HISS predicts that monoclinic ZrSn2S2Se4 (C2/m, #12) has a computed E_gap of 1.19 eV.
PET-OMat-S (machine-learned potential) gives tetragonal VRuCo2 (P4/mmm, #123) a min. optical phonon freq. at Γ (imag. as negative) of 166.2 cm⁻¹.
DFT-r2SCAN predicts that hexagonal Pd3B (P6322, #182) has a volume per atom of 13.3 Å^3/atom. When Pd3B (Pnma) is measured, the volume is 12.49 Å³/atom (diffraction).
r²SCAN+rVV10 predicts that ScSb3S6 (P21/m) has a mean on-site interatomic force constant (IFC) for Sc of 97 N/m, a mean on-site interatomic force constant (IFC) for Sb of 131 N/m and a mean on-site interatomic force constant (IFC) for S of 108 N/m.